First-principles data

| crystal | symmetry | system | functional | remark | result | measured |
|---|---|---|---|---|---|---|
| Ba2EuRuO6 | C2/m | - | r²SCAN | - | energy above hull (E_hull) 0.0 meV/atom; cohesive energy 5.51 eV atom⁻¹; ρ_calc 6.94 g/cm^3 | - |
| cuprous dichromate | C2/c, No. 15 | - | r²SCAN+U | - | local magnetic moment on Cu 0.61 μ_B; local magnetic moment on Cr -0.69 μ_B | - |
| wurtzite aluminium nitride | - | diffusion of the C_N-V_N complex, charge state +2 | CCSD(T) embedded in RPA+ | r2SCAN's value in the smaller cell, where this and the later corrections are taken, differs from the larger cell's by 0.22 eV; this method missed its lab check | ΔE_m for migration in the (0 0 1) plane 3.40 eV | - |
| Hf₂C | Pnma, No. 62 | - | r²SCAN | - | N(E) within ~0.4 eV of E_F 0.518 states/eV per atom | - |
| α-BeCl2 | Ibam | at 600 K | r²SCAN+rVV10 | - | lattice part of the thermal conductivity along c 5.5 W m-1 K-1 | - |
| arsenopyrite-type RuSbTe | P2₁/c, No. 14 | - | HSE06 with spin–orbit coupling | - | intrinsic S at 600 K 394 μV/K; intrinsic S at 900 K 225 μV/K | - |
| CaCd2O3 | P-3m1 | - | r²SCAN | without LO-TO splitting | maximum zone-center phonon frequency (no LO-TO splitting) 478 1/cm | - |
| SrYPd₂Ga₂ | P3̄m1, No. 164 | - | r²SCAN | - | ε_2^inter(3 eV) 6.2; ε_2^inter(5 eV) 5.2 | - |
| TiIr4Zn2Ga | P4/mmm | - | r²SCAN | - | volume-specific absorption cross-section σ_abs/V of a small sphere in H₂O (400–700 nm) 8.8 μm²/μm³; volume-specific absorption cross-section σ_abs/V of a small sphere in H₂O (700–1350 nm) 5.2 μm²/μm³ | - |
| Cr12P7 | P-6 | - | r²SCAN | - | bulk modulus B 101 GPa | - |
| zinc-blende carborundum | - | complex formed by boron on the carbon site and a silicon-site vacancy | HSE | B_C–v_Si(0) can rearrange into a lower defect | total magnetization for charge state q = 0 1 μ_B | - |
| zirconium(IV) selenide | R3̄m, No. 166 | - | r²SCAN with spin–orbit coupling | The undoped crystal's own electrons and holes change the coefficient by 10 μV/K or more up to 10¹⁹ per cm³ at 600 K and up to 10¹⁹ at 900 K, and the second set's often at heavier doping and lower temperature too. Those values, of which some even have their sign reversed, hang on the gap, and on giving electrons and holes the same relaxation time. r2SCAN usually makes a gap too narrow. HSE06 gives these bands a gap of 0.71 eV | relaxation-time-normalized electrical conductivity of the undoped crystal at room temperature 0.00088 ×10¹⁸ per Ω m s; relaxation-time-normalized electrical conductivity of the undoped crystal at 600 K 0.14 ×10¹⁸ per Ω m s; relaxation-time-normalized electrical conductivity of the undoped crystal at 900 K 1.1 ×10¹⁸ per Ω m s | - |
| Z-phase CrTaN | P4/nmm, No. 129 | (0 0 1) surface | r²SCAN | - | E_surf 1.1 J/m2 | - |
| K₃LiSi₄ | Pnma, No. 62 | - | r²SCAN with spin–orbit coupling | - | spin splitting of the valence band 0.00 meV; valence-band linear Rashba/Dresselhaus spin-splitting coefficient 0.00 eV Å; conduction-band spin splitting 0.00 meV; conduction-band spin-splitting coefficient α 0.00 eV Å | - |
| Li₃Sc₂PuS₆ | C2/m, No. 12 | - | r²SCAN | - | effective hole mass along a direction 4° from the a axis 31 mₑ | - |
| Hf2TiSnO8 | P2 | - | r²SCAN | - | stabilisation energy of the self-trapped hole relative to the delocalised hole 0.70 eV; depth of the in-gap state of the self-trapped hole 1.93 eV | - |
| BaNdGaO₄ | P2₁2₁2₁, No. 19 | neodymium antisite on the gallium site | r²SCAN with HSE06 band edges | - | unpaired electron count excluding 4f shells at charge +2 0.00; unpaired electron count excluding 4f shells at charge +1 1; unpaired electron count excluding 4f shells at charge 0 0.00; unpaired electron count excluding 4f shells at charge -2 0.00 | - |
| Mg3CuZn2 | Cmmm | - | r²SCAN | - | ρ_calc 4.47 g/cm^3 | - |
| half-Heusler yttrium palladium bismuthide | F4̄3m, No. 216 | at 600 K | r²SCAN | - | cutoff frequency for 50% of the phonon heat transport in 100 nm grains 58 1/cm; cutoff frequency for 90% of the phonon heat transport in 100 nm grains 91 1/cm | - |
| Hf₂ZnSb | P2₁/m, No. 11 | 121Sb Mössbauer spectrum | r²SCAN | - | chemical isomer shift of antimony with respect to InSb 2.43 mm/s; quadrupole coupling eQV_zz at the Sb site 2.08 mm/s; antimony electric field gradient (V_zz) -4.73 ×10²¹ V/m²; η_Q(Sb) 0.85 | - |
| Gd₂Mo₂C₃ | C2/m, No. 12 | - | r²SCAN | - | volume per atom 15 A^3/atom | volume 15.07 Å³/atom (293 K, diffraction) |
| WO(P₂O₇) | C2/m, No. 12 | copper interstitial defect, in the growth that favours it most | r²SCAN+rVV10 with HSE06 band edges | further charges may be stable | E_f(q = +2, E_F = E_VBM) -4.03 eV; E_f(q = +1, E_F = E_VBM) -2.33 eV; E_f(q = 0, E_F = E_VBM) 0.56 eV | - |
| Sc₅Rh₂Ga₄ | Pbam, No. 55 | (1 1 1) surface | r²SCAN | - | work function 3.5 eV | - |
| scandium(III) selenite | P6₃/m, No. 176 | aluminum on the scandium site, in the growth that favours it most | r²SCAN with HSE06 band edges | - | E_f(q = 0, E_F = E_VBM) 0.18 eV | - |
| silver chromium diselenide | P3̄m1, No. 164 | - | r²SCAN | - | volume per atom 20 A^3/atom | AgCrSe2 (R3m): volume 20.74 Å³/atom (300 K, diffraction) |
| In₃Ga₂P₃Sb₂ | Cm, No. 8 | (0 1 0) surface, 6.3 Å film | HISS | - | surface EA 4.5 eV | - |
| Sr₂CuOsO₆ | I4/m, No. 87 | - | r²SCAN | - | magnetic Curie temperature 163 K; T_MFA 208 K; Weiss temperature 78 K; magnon bandwidth 159 meV | Curie-Weiss temperature -40 K (from a Curie–Weiss fit) |
| Pd₈Cu₂Sn | C2/m, No. 12 | - | r²SCAN | - | reflectivity (450 nm) 57 %; reflectivity (550 nm) 61 %; reflectivity (633 nm) 64 %; reflectivity (650 nm) 64 % | - |
| Mn2CoRh | Immm | - | r²SCAN | - | E_form -0.3 eV atom⁻¹ | - |
| FrCo2F6 | Imma | - | r²SCAN+U | - | francium electric field gradient (V_zz) -2.80 ×10²¹ V/m²; η_Q(Fr) 0.57 | - |
| Y2RuO6 | P21/c | - | r²SCAN | - | ⟨ω_ph⟩ 346 1/cm; Debye temperature from the mean phonon frequency 664 K; widest gap in the phonon density of states 12 1/cm; vibrational energy at 0 K 64.3 meV/atom; specific heat c_v at 298 K 0.464 kJ/(kg K) | - |
| Ba₂Zn₆Sn₃ | P6̄2m, No. 189 | - | r²SCAN | - | free-carrier plasma energy without interband screening 2.63 eV; unscreened plasma energy (minimum over polarisation directions) 1.91 eV; lowest plasmon energy 11.31 eV; interband transition threshold 0.38 eV; opaque-surface solar absorptance α_sol 46 %; luminous transmittance of a 10 nm thick film 15 % | - |